Simulation summary

At the r2SCAN + spin-orbit coupling level, Ca2AsI (R-3m) shows a undoped conductivity over relaxation time (a, 900 K) of 0.00025 ×10¹⁸ per Ω m s and a undoped conductivity over relaxation time (c, 900 K) of 0.00019 ×10¹⁸ per Ω m s.
At the GAM level, Ge4Si5C3 (#6) shows a calculated band gap of 0.0 eV.
According to AIREBO (force field), cubic diamond (carbon) ([001]–[110] shear strain: +3.38%) has a lowest optical phonon at the zone centre (negative if imaginary) of 1582 cm⁻¹.
According to GGA-PBEsol, Cs4RhO4 (#12) has a volume of 24 Å³/atom.
At the HSE06 hybrid DFT level, substitutional Mo on the Pb site in lead zirconate titanate 50/50 (Pb2ZrTiO6) (#160) (position 3a, x/a = 0, y/b = 0, z/c = 0) shows a transition level above valence band (+4/+3) of 1.57 eV, a transition level below conduction band (+4/+3) of 2.33 eV, a transition level above valence band (+3/+2) of 2.10 eV and a transition level below conduction band (+3/+2) of 1.80 eV.
According to r2SCAN+rVV10, amorphous Ge0.5Si0.5O2 (remark: a learned potential made the glass) has a harmonic heat capacity (100 K) of 0.236 J/(g K), a harmonic heat capacity (150 K) of 0.351 J/(g K), a harmonic heat capacity (200 K) of 0.445 J/(g K), a harmonic heat capacity (250 K) of 0.521 J/(g K), a harmonic heat capacity (300 K) of 0.585 J/(g K) and a harmonic heat capacity (400 K) of 0.679 J/(g K).
At the r2SCAN meta-GGA level, LaZn10Al2 (Fmmm) shows a nearest neighbours (Zn–Zn) of 2.53 Å, a nearest neighbours (Zn–Al) of 2.62 Å and a nearest neighbours (La–Zn) of 3.18 Å.
According to r2SCAN meta-GGA, a Fe8Ga(10-12) slab (#164) has a surface energy of 2.3 J/m2.
At the r2SCAN with hybrid band edges level, the a-La0.9Hf0.1O1.55/InAlAs2 heterojunction (remark: a learned potential made the glass; this method failed its lab check) shows an electron barrier of 1.807 eV and a hole barrier of 1.991 eV.
At the r2SCAN+U level, Sr2Cu2FeAlO7 (Ima2) shows an electrons per atom (filled shells, Cu 3d) of 9.2, a band centre from the valence band top (filled shells, Cu 3d) of -3.57 eV, an electrons per atom (filled shells, Fe 3d) of 5.7, a band centre from the valence band top (filled shells, Fe 3d) of -4.98 eV, an electrons per atom (filled shells, Al 3p) of 0.7 and a band centre from the valence band top (filled shells, Al 3p) of -4.19 eV.
According to r2SCAN meta-GGA, VNi (#123) has a volume of 12 Å³/atom.
At the r2SCAN+rVV10 level, Cmcm SrSn(010) on P63/mmc MoSe2(0001) shows a shortest distance across of 3.11 Å and an interface dipole of -2.38 eV.
According to r2SCAN meta-GGA, YbPtGa (#62) has an elastic constant (C44) of 50.9 GPa, an elastic constant (C55) of 27.4 GPa and an elastic constant (C66) of 19.6 GPa.
According to r2SCAN meta-GGA, TiSn2O6 (P42/mnm) (at 300 K) has a lattice thermal conductivity (a) of 18 W/(m K), a lattice thermal conductivity (b) of 18 W/(m K) and a lattice thermal conductivity (c) of 21 W/(m K).
According to r2SCAN meta-GGA, Ca2MgPd3Al4 (#115) has a formation energy of -0.6 eV/atom.
According to r2SCAN+D3(BJ), SrYAgSe3 (#63) has a calculated smallest direct gap of 1.973 eV.
According to r2SCAN shifted to the HSE06 gap, BaBe2As2 (#139) has a refractive index at 589 nm (across c) of 3.18 and a refractive index at 589 nm (along c) of 3.51.
According to r2SCAN+rVV10, Sr2BiGaSe5 (#36) has a field gradient Vzz (Bi) of -14.7 ×10²¹ V/m², a field gradient's asymmetry (Bi) of 0.23, a quadrupole coupling size (Bi) of 150 MHz, a highest NQR line (Bi) of 24.8 MHz, a field gradient Vzz (Ga) of -3.80 ×10²¹ V/m² and a field gradient's asymmetry (Ga) of 0.26.
According to r2SCAN+rVV10, Ag (111) on a N-terminated TaN (0001) (tungsten carbide type) substrate has a work of separation of 1.83 J/m², a work of adhesion (at most twice the metal's surface energy) of 1.83 J/m², a contact angle of 61 degrees and a spacing of 2.02 Å.
According to r2SCAN meta-GGA, Fe4Ni4Rh5 (#87) has a formation energy of -0.1 eV/atom.
According to GGA-PBEsol, pyrite-type plumbic oxide (#205) ((001)-plane biaxial strain: -1%) has a volume of 13 Å³/atom. When unstrained PbO2 (P42/mnm) is measured, the volume is 13.87 Å³/atom (diffraction).
According to r2SCAN + spin-orbit coupling, ordered Mg0.5Cd0.5S (#123) has a valence spin splitting of 0.00 meV, a valence spin splitting coefficient α of 0.00 eV Å, a conduction spin splitting of 0.00 meV and a conduction spin splitting coefficient α of 0.00 eV Å.
According to r2SCAN + spin-orbit coupling, SrSc4Si5O17 (#11) has a valence spin splitting of 0.00 meV, a valence spin splitting coefficient α of 0.00 eV Å, a conduction spin splitting of 0.00 meV and a conduction spin splitting coefficient α of 0.00 eV Å.
At the r2SCAN meta-GGA level, half-Heusler HfRhSb shows a largest longitudinal e of 0.27 C/m², a largest longitudinal d of 1.8 pC/N, a largest shear d of 3.1 pC/N, a size of hydrostatic d of 0.0 pC/N, a largest longitudinal g of 9.7 mV m/N and a largest thickness coupling k2 of 0.2 %.